Calculated properties

Q: What does DFT-PBEsol give for SmNi2Si2 (I4/mmm)?
A: The formation energy is -0.90 eV/atom.

Task: estimate the DFT-r2SCAN result for lime (calcium oxide) (at 16 GPa).
Answer: calculated smallest direct gap 4.467 eV
As measured, CaO (Fm-3m) at ambient pressure has a smallest direct gap of 7.08 eV (assigned to Γ though others put the least direct gap at X, at an unstated temperature).

Task: estimate the optB88-vdW result for HfSiC₂ (#160) (remark: doubtful: the cell is unstable against strain in DFT).
Answer: bulk modulus 169 GPa

Q: What does DFT-r2SCAN give for ReSiB (#107)?
A: The magnetic moment is 0.00 μB/atom.

Task: estimate the r2SCANh result for KLiS (#129).
Answer: calculated band gap 4.32 eV

Q: What does SevenNet-0 (machine-learned potential) give for 3C-aluminum nitride?
A: The volume is 10.6 Å³/atom.
In the lab, AlN (P63mc) shows a volume of 10.43 Å³/atom (diffraction).

Q: What does DFT-r2SCAN give for Hf₂TiC₃ (#164)?
A: The volume is 11.7 Å³/atom.

Task: estimate the DFT-r2SCAN result for MnSn₃Se₄ (#146).
Answer: density 5.55 g/cm³, energy above competing phases 150 meV/atom and cohesive energy 3.32 eV/atom

Task: estimate the HSE06, on r2SCAN+rVV10's cells result for Cs₂OsO₄Br₂ (#160).
Answer: HSE06 gap's slope with pressure 86.9 meV per GPa

Q: What does DFT-PBEsol give for ringwoodite (magnesium orthosilicate) (+0.8% strain applied along the [001] axis) (remark: without LO-TO splitting)?
A: The highest zone-center phonon is 807 cm-1.
Measurements on unstrained Mg2SiO4 (Fd-3m) find a highest zone-centre phonon of 834 cm⁻¹ (Raman).

Task: estimate the r2SCAN+rVV10 result for KNaTeS₂ (#36).
Answer: formation energy -0.89 eV/atom

Task: estimate the MACE-MPA-0 (machine-learned potential) result for RuZr3N4 (I4/mmm).
Answer: lowest optical phonon at the zone centre (negative if imaginary) -82.95 cm⁻¹